Calculated properties

r2SCAN gives Y₄Rh₂Pt in R3̄m an E_f of -0.89 eV per atom.
optB86b-vdW predicts that Sr₂IrPtGe₆ in Amm2 has an E_f of -0.63 eV per atom.
r2SCAN predicts that Ag₂CuAsO₄ in P1 has a powder SHG coefficient of 212 pm/V, a maximum SHG coefficient d for parallel pump and harmonic polarizations of 333 pm/V and a nonlinear optical Miller delta δ_M of 1.441 pm/V.
r2SCAN shifted to the HSE06 gap predicts that ZnGaPS in R3m has a refractive index in the long-wavelength limit of 2.63, a high-frequency dielectric constant ε_∞ of 6.93, a refractive index at a wavelength of 589 nm of 2.81, a Δn(λ → ∞) of 0.043, a 589 nm birefringence of 0.064 and a ν_d of 12.
r2SCAN gives CuIn in P6/mmm a DOS within ~0.2 eV of E_F of 0.316 states/eV per atom, a direction-averaged Drude plasma frequency of 6.510 eV, a bare in-plane plasma frequency ω_p,ab of 6.210 eV, a ħω_p,c of 7.070 eV, a directionally averaged resistivity–mean free path product of 11.87 10⁻¹⁶ Ω m² and an in-plane ρ_0 × λ (⊥ c) of 12.67 10⁻¹⁶ Ω m².
r2SCAN+rVV10 predicts that Ba₃AlO in Pm3̄m has a D(E_F) of 0.69 per eV per atom.
r2SCAN gives CuAu2Zn4 in R-3m a ρλ along the worst axis of 13.9 ×10⁻¹⁶ Ω m².
r2SCAN+rVV10 predicts that the (10-12) surface of Ac5Ge3 in P63/mcm has a surface energy of 0.87 J/m2.
a dielectric-dependent hybrid with spin–orbit coupling predicts that β-Al0.75In0.25GaO3/β-Al0.75Ga1.25O3 on β-Ga2O3(−201) (remark: this method failed a lab check: barrier for holes) has a valence-band offset (β-Al₀.₇₅In₀.₂₅GaO₃ minus β-Al₀.₇₅Ga₁.₂₅O₃) of 0.159 eV.
r2SCAN+rVV10 with HSE06 band edges predicts that the AgGaS₂(101)/AlInP₂(100) [zincblende (110)] interface has a valence-band offset (AgGaS₂ minus AlInP₂) of -0.334 eV and a conduction-band offset (AgGaS₂ minus AlInP₂) of -0.249 eV.
r2SCAN predicts that Ca₄PtO₆ in R3̄c (at T = 600 K) has a single-grain lattice thermal conductivity κ_l (a axis, 100 nm grain) of 1.7 W/(m K), a b-axis lattice thermal conductivity of a single 100 nm grain of 1.7 W/(m K) and a c-axis lattice thermal conductivity of a single 100 nm grain of 2.5 W/(m K).
r2SCAN gives huntite-type NdGa₃(BO₃)₄ (at T = 300 K) a lattice component of thermal conductivity (κ_l) of 5.0 W/(m K), a lattice contribution to thermal conductivity in the isotopically pure limit of 5.1 W/(m K), a κ_ph with boundary scattering for 100 nm grains of 4.1 W/(m K), a lattice heat diffusivity of 1.9 mm²/s, a heat capacity at constant volume (C_v) of 2.65 MJ/(m³ K) and a C_v-weighted anharmonic phonon linewidth as % of frequency of 1.8.
r2SCAN+rVV10 gives C54-TiSi₂ a unit-cell parameter a of 4.769 Å, a lattice constant b of 8.210 Å and a c-axis lattice parameter of 8.513 Å. As measured, TiSi2 (Fddd) has a = 4.8, b = 8.268, c = 8.552 Å (diffraction, on the paper's own axes).
r2SCAN+U gives NiCoO3 in P-1 an elastic tensor component C45 of -1.4 GPa, an elastic tensor component C46 of 1.4 GPa and an elastic tensor component C56 of -3.2 GPa.
HSE06 gives Li₃YBr₄Cl₂ in C2 a theoretical direct gap E_g^dir of 5.36 eV and a theoretical band gap with SOC of 5.27 eV.
r2SCAN predicts that ZrCu₂Al₂ in P4/nmm has a G of 49.8 GPa, an E-modulus of 132 GPa, a Poisson's ratio of 0.33, a ρ of 5.83 g/cc, a bulk modulus of 128 GPa and a universal anisotropy index A^U of 0.90.
r2SCAN+rVV10 gives BeTe in F-43m an ε_s of 8.1.
r2SCAN gives La₆RhGe₂S₁₄ in P1 a V_zz(Rh) of -4.10 ×10²¹ V/m² and a (V_xx − V_yy)/V_zz at the Rh site of 0.34.
r2SCAN with HSE06 band edges predicts that the v(Zn) defect in BeZnGe₂As₄ in I4̄2m (Δμ at the growth limit of lowest defect ΔH_f) has a charge-state +2 formation energy (E_F at the VB maximum) of 2.72 eV, a charge-state +1 formation energy (E_F at the VB maximum) of 2.27 eV, a charge-state 0 formation energy (E_F at the VB maximum) of 2.11 eV, a charge-state -1 formation energy (E_F at the VB maximum) of 2.21 eV and a charge-state -2 formation energy (E_F at the VB maximum) of 2.61 eV.
r2SCAN predicts that CaBi₂NpO₈ in Cmmm has an occupation n_5f per Np atom of 3.6, an occupied Np 5f band center relative to the Fermi level of -2.32 eV, an occupation n_2p per O atom of 4.8 and an occupied O 2p band center relative to the Fermi level of -3.28 eV.
PBEsol gives Ga4PAs2Sb in I-4 an E_f of -0.26 eV per atom.
r2SCAN predicts that amorphous Mo60Y24Ti16 (remark: a learned potential made the glass; not converged) has a Seebeck coefficient (300 K) of 2.3 μV K⁻¹.
r2SCAN gives V₂Co₃Ga in Cmmm a net magnetic moment μ of 0.00 Bohr magnetons per atom.
r2SCAN+rVV10 gives Rb₂NaDyCl₆ in Fm3̄m an E_f of -2.48 eV per atom.